crystal  space group  method  volume per atom [Å^3/atom]  experiment
Sc3Ru2Si4  C2/m  DFT-r2SCAN  16.5  -
trigonal BaAgIrF₆  P312, no. 149  DFT-r2SCAN  17.8  -
tetragonal ordered ZnSe₀.₈Te₀.₂  I4̄m2, no. 119  r2SCAN+D4  23.6  -
B1 scandium monophosphide  -  DFT-r2SCAN  18.8  volume = 18.74 Å³/atom (diffraction)
RbAlI4O12  C2  MACE-MPA-0 (machine-learned potential)  18.5  -
monoclinic ordered Cs₁.₅Rb₀.₅NpTe₃  C2/m, no. 12  r2SCAN+rVV10  42.9  -
BaPtP6  C2/m  vdW-DF  24.2  -
monoclinic Ti₂FeAs  P2₁/m, no. 11  DFT-r2SCAN  15.2  -